Simulation summary

Task: estimate the r2SCAN meta-GGA result for MgTa$_{3}$S$_{6}$ (space group P6$_{3}$22, hexagonal).
Answer: average Bader volume per Mg atom 5.6 Å³, average Bader volume per Ta atom 13.1 Å³ and average Bader volume per S atom 23.7 Å³

Q: What does r2SCAN meta-GGA give for V2CoIr (space group P4/mmm)?
A: The N(E$_{F}$) is 1.01 per eV per atom.

Q: What does r2SCAN+rVV10 give for C$_{8}$H$_{8}$CuN$_{2}$O$_{6}$ (space group P2$_{1}$/c, monoclinic)?
A: The stiffness matrix element C$_{11}$ is 33.9 GPa, the stiffness matrix element C$_{12}$ is 13.8 GPa, the stiffness matrix element C$_{13}$ is 8.1 GPa, the stiffness matrix element C$_{22}$ is 28.8 GPa, the stiffness matrix element C$_{23}$ is -3.6 GPa and the stiffness matrix element C$_{33}$ is 39.5 GPa.

Task: estimate the r2SCAN meta-GGA result for YSc$_{2}$Mg$_{3}$ (space group P4/mmm, tetragonal).
Answer: Sc–Mg nearest-neighbor distance 3.12 Å and Y–Mg nearest-neighbor distance 3.29 Å

Task: estimate the r2SCAN+rVV10 result for Zr$_{2}$Br$_{3}$Cl$_{3}$ (space group Pm, monoclinic).
Answer: density-of-states mass of conduction electrons 2.4 m_0, N$_{c}$ at room temperature 9.1e+19 cm⁻³, ΔE to next CB 0.18 eV, hole effective mass m$_{h}$* 0.26 m_0, DOS effective mass m*$_{DOS}$ (holes) 2.8 m_0 and effective density of states at the valence band edge at room temperature 1.2e+20 cm⁻³

Task: estimate the r2SCAN meta-GGA result for Ag2Ga2SeS3 (space group C2) (temperature: 400).
Answer: lattice thermal conductivity along the c axis at 400 K (BTE, r2SCAN) 0.65 W m-1 K-1

Task: estimate the HSE06+SOC result for mobile electrons in CdZnSi$_{2}$As$_{4}$ (space group I$\bar{4}$, tetragonal).
Answer: (PF/τ)_max (300 K, abs(S) ≥ 100 μV/K) 7.5 ×10¹⁰ W/(m K² s) and (PF/τ)_max (600 K, abs(S) ≥ 100 μV/K) 52 ×10¹⁰ W/(m K² s)

Task: estimate the r2SCAN meta-GGA result for Zn$_{4}$V$_{2}$O$_{9}$ (space group P2$_{1}$, monoclinic).
Answer: Raman shift of the strongest line 882 cm⁻¹, area percentage of the strongest Raman peak 10, differential Raman cross section per unit volume of the strongest line 170 ×10⁻⁹ per cm per sr, sum of the scattering efficiencies of all Raman lines 1800 ×10⁻⁹ per cm per sr and average high-frequency dielectric constant ε$_{∞}$ 4.27

Q: What does r2SCAN+rVV10 give for potassium disulfide (space group P$\bar{6}$2m, hexagonal)?
A: The per-atom electron population of the occupied K(3p) states is 6.0, the VBM-referenced center of mass of the occupied K 3p partial DOS is -13.46 eV, the per-atom electron population of the occupied S(3p) states is 4.8 and the VBM-referenced center of mass of the occupied S 3p partial DOS is -2.10 eV.

Task: estimate the r2SCAN+rVV10 result for CuBr(110) grown on InGaP$_{2}$(100) [zincblende (110)], fit 3 (remark: this method missed its lab check).
Answer: valence band offset ΔE$_{v}$ (positive if lower in the substrate) 0.92 eV and conduction band offset ΔE$_{c}$ (positive if lower in the substrate) 0.41 eV

Q: What does r2SCAN meta-GGA give for the (111) Mg$_{3}$Fe$_{20}$B$_{6}$ surface (space group Fm$\bar{3}$m, cubic)?
A: The E$_{surf}$ is 2.3 J m⁻².

Task: estimate the HSE06 hybrid DFT result for Cu on Al's site in CuHg2AlS4 (space group I-4).
Answer: (0/−1) CTL above the VBM 0.45 eV, (0/−1) CTL below the CBM 0.89 eV, (−1/−2) CTL above the VBM 0.99 eV and (−1/−2) CTL below the CBM 0.35 eV

Task: estimate the r2SCAN meta-GGA result for CrB-type scandium monosilicide.
Answer: Sc root mean square displacement (1D RMSD) at 0 K 0.044 Å and Si root mean square displacement (1D RMSD) at 0 K 0.048 Å

Q: What does r2SCAN meta-GGA give for Sc$_{4}$NiRh$_{2}$Ga (space group R$\bar{3}$m, rhombohedral)?
A: The plasma energy is 4.88 eV, the root-mean-square Fermi velocity is 5.40 ×10⁵ m/s, the λ × ρ$_{0}$ is 11.8 ×10⁻¹⁶ Ω m², the ω$_{p}$,min is 4.69 eV, the largest principal value of ω$_{p}$ is 4.97 eV and the figure of merit ρλ along the optimal transport axis is 11.4 ×10⁻¹⁶ Ω m².

Q: What does BEEF-vdW give for the (11$\bar{2}$0) Rb$_{2}$YScS$_{4}$ surface (space group P$\bar{3}$m1, trigonal) (film 7.8 angstroms in thickness) (remark: doubtful: it includes the strain energy of another functional's geometry)?
A: The E$_{surf}$ is 0.5 J m⁻².

Task: estimate the r2SCAN shifted to the HSE06 gap result for Y$_{4}$Ga$_{2}$O$_{9}$ (space group P2$_{1}$/c, monoclinic).
Answer: index of refraction at 23° to the a-axis for a wavelength of 589 nm 1.86, refractive index at 589 nm at 41° to the c axis 1.88 and refractive index for 589 nm light polarised parallel to the b-axis 1.89

Q: What does HSE06 hybrid DFT give for YRu (space group P6$_{3}$/mmc, hexagonal)?
A: The bulk elastic modulus is 107 GPa.

Task: estimate the r2SCAN with HSE06 band edges result for the Nb$_{2}$AlC/AlN(000$\bar{1}$) interface (remark: this method failed its lab check).
Answer: barrier height Φ$_{Bn}$ 2.86 eV and barrier height Φ$_{Bp}$ 2.75 eV

Task: estimate the r2SCAN meta-GGA result for LaMn$_{2}$Ni$_{3}$ (space group P6/mmm, hexagonal).
Answer: magnetic polarization J 1.05 T and spin polarization at E$_{F}$ -34 %

Q: What does rev-vdW-DF2 give for rhombohedral tungsten disulphide (uniaxial strain ∥ [1$\bar{1}$00]: +1.2%)?
A: The lowest ω$_{opt}$(Γ) (< 0 if imaginary) is 288.7 cm⁻¹, the isotropic average of the lattice thermal conductivity tensor at room temperature is 114.9 W m-1 K-1, the lattice thermal conductivity κ$_{⊥}$ (normal to c) at room temperature is 170.8 W m-1 K-1 and the orientation-averaged phonon thermal conductivity at room temperature for isotopically pure material is 155.2 W m-1 K-1.
Experiment gives unstrained WS2 (P63/mmc) a thermal conductivity of 53 W/(m K) (bilayer) and a thermal conductivity of 124 W/(m K) (in the basal plane, 295 K).

Task: estimate the HSE06 hybrid DFT result for CdAl4P4Se (space group R3m).
Answer: calculated band gap E$_{g}$ 2.3 eV

Task: estimate the r2SCAN+U result for Ba2NiMnClF7 (space group P21/m).
Answer: E$_{VBM}$ − E$_{VBM}$(opposite spin) 1.59 eV and width of the fully spin-polarized energy window above the CBM 1.19 eV

Task: estimate the r2SCAN+U+rVV10 result for VOCl (space group Pmmn) (at 600 K).
Answer: lattice contribution to the thermal conductivity along a within one grain of size 100 nm 7.3 W m-1 K-1, intragrain lattice thermal conductivity along b for a grain size of 100 nm 6.6 W m-1 K-1 and c-axis lattice thermal conductivity of a single 100 nm grain 0.53 W m-1 K-1

Task: estimate the r2SCAN meta-GGA result for Zr$_{2}$FeIr$_{9}$ (space group P4/mmm, tetragonal).
Answer: mean Bader charge on zirconium atoms 1.86 e, mean Bader charge on iron atoms 0.93 e and mean Bader charge on iridium atoms -0.52 e

Task: estimate the r2SCAN meta-GGA result for Y$_{6}$ZnGe$_{2}$S$_{14}$ (space group P3, trigonal) (remark: signs depend on the cell's orientation).
Answer: NLO coefficient d33 -2.02 pm/V, NLO coefficient d22 -1.45 pm/V, NLO coefficient d11 0.34 pm/V and NLO coefficient d31 -0.28 pm/V

Q: What does r2SCAN+U give for CaCrP$_{2}$O$_{7}$ (space group P$\bar{1}$, triclinic)?
A: The E$_{hull}$ is 15 meV/atom and the calculated density is 3.37 g/cm³.

Task: estimate the r2SCAN+U result for Sr2ScMoO6 (space group P-1).
Answer: average Bader volume per Sr atom 16.1 Å³, average Bader volume per Sc atom 8.1 Å³, average Bader volume per Mo atom 9.1 Å³ and average Bader volume per O atom 13.3 Å³

Q: What does HSE06 hybrid DFT give for C$_{5}$H$_{5}$BrCuIN$_{2}$ (space group P2$_{1}$/c, monoclinic)?
A: The calculated band gap E$_{g}$ is 2.9 eV.

Task: estimate the HSE06 hybrid DFT result for the (001) surface of K2Ca(SO4)2·H2O (space group P21/m) (ending in O over O and S, from the bulk band edges).
Answer: VBM depth below vacuum 8.0 eV

Task: estimate the r2SCAN meta-GGA result for LaInGaSn (space group Pmmm, orthorhombic) (remark: metallic, and in good metals electrons carry most of the heat).
Answer: bulk-to-shear modulus ratio 1.85, longitudinal acoustic velocity 3.76 km s⁻¹, speed of sound (transverse waves) 2.11 km s⁻¹, mean acoustic wave velocity 2.35 km s⁻¹, θ$_{Debye}$ 237 K and lower limit of lattice thermal conductivity 0.51 W m-1 K-1

Q: What does BEEF-vdW give for Sr$_{3}$VSi$_{2}$O$_{8}$ (space group P$\bar{3}$m1, trigonal)?
A: The max. atomic spin moment m$_{s}$ is 2.576 μ_B.

Task: estimate the r2SCAN meta-GGA result for Sc2Ag2CeS6 (space group C2/m).
Answer: volume 22 Å³/atom